Mo<sub>4</sub>ZnSiC<sub>2</sub> (P-6m2) by PET-MAD-S 1.6 (machine-learned potential) → compression modulus 186 GPa
B<sub>2</sub>NP (P-4m2) by PET-OMat-S (machine-learned potential) → compression modulus 225 GPa
C15 HfV2 (Fd-3m) by vdW-DF-cx → compression modulus 155 GPa [observed: bulk modulus 117 GPa (sound velocity)]
Sr<sub>4</sub>LaMn<sub>5</sub>O<sub>15</sub> (C2/m) by r²SCAN+U → compression modulus 182 GPa
ScMgNb (P4/nmm) by r²SCAN → compression modulus 66 GPa
MgTi5N6 (C2/m) by r²SCAN → compression modulus 274 GPa
Ti3Pt3PbSi2 (Imm2) by PET-OMat-S (machine-learned potential) → compression modulus 148 GPa
calcium indium sulfide (Imma) by r²SCAN → compression modulus 68 GPa
Mg<sub>4</sub>Cd<sub>2</sub>TeSe<sub>5</sub> (P1) by PBEsol → compression modulus 46 GPa
K2ScInCl6 (R-3) by MACE-MPA-0 (machine-learned potential) → compression modulus 15 GPa
Al<sub>5</sub>NPAs<sub>3</sub> (Cm) by GFN1-xTB (tight binding) → compression modulus 70 GPa
Ta2NbIr3 (Imma) by r²SCAN → compression modulus 278 GPa
La<sub>8</sub>Co<sub>3</sub>Rh (Cm) by r²SCAN → compression modulus 31 GPa
Sc2Mg3Ag3 (R3m) by r²SCAN → compression modulus 69 GPa
Y<sub>4</sub>ZrRuRhN (C2) by PBEsol → compression modulus 99 GPa
Fe3O2F4 (P42/mnm) by r²SCAN → compression modulus 148 GPa
SrThBr<sub>6</sub> (Pmma) by r²SCAN+rVV10 → compression modulus 29 GPa
Ba<sub>3</sub>Sc<sub>4</sub>O<sub>9</sub> (R-3) by r²SCAN → compression modulus 132 GPa
Ca2MnPd3Sb4 (P-4m2) by r²SCAN → compression modulus 79 GPa
CaLaPtZn (Amm2) by r²SCAN → compression modulus 57 GPa
CuPd4In (Cmmm) by PET-OMat-S (machine-learned potential) → compression modulus 145 GPa
Ta<sub>2</sub>NbW<sub>8</sub> (C2/m) by r²SCAN → compression modulus 283 GPa
MgNiPdIn (F-43m) by r²SCAN → compression modulus 122 GPa
Y<sub>2</sub>Pt<sub>3</sub>AgSi<sub>4</sub> (P-4m2) by r²SCAN → compression modulus 154 GPa